DFT results

compound & symmetry & theory & lowest optical phonon frequency at Γ (imaginary shown as negative) [cm-1] & direction-averaged CLTE at 300 K [×10⁻⁶ K⁻¹] & CTE perpendicular to c at 300 K [×10⁻⁶ K⁻¹] & c-axis coefficient of thermal expansion (CTE) at 300 K [×10⁻⁶ K⁻¹] & Grüneisen constant γ at 300 K & heat capacity C$_p$ at 300 K [J/(mol K)] & experimental value \\
\hline
cristobalite-type boron orthophosphate (BPO4) & I-4 & PET-OMAD-S (machine-learned potential) & 222.1 & 3.570 & 5.705 & -0.699 & 0.266 & 80.16 & linear thermal expansion coefficient = 9.4 10⁻⁶/K (powder, 298 to 1173 K, high-temperature X-ray diffraction), linear thermal expansion coefficient = 12.9 10⁻⁶/K (powder, in the basal plane, 298 to 1173 K, high-temperature X-ray diffraction), linear thermal expansion coefficient = 2.1 10⁻⁶/K (low-cristobalite type, along c, 298 to 1173 K, powder XRD) \\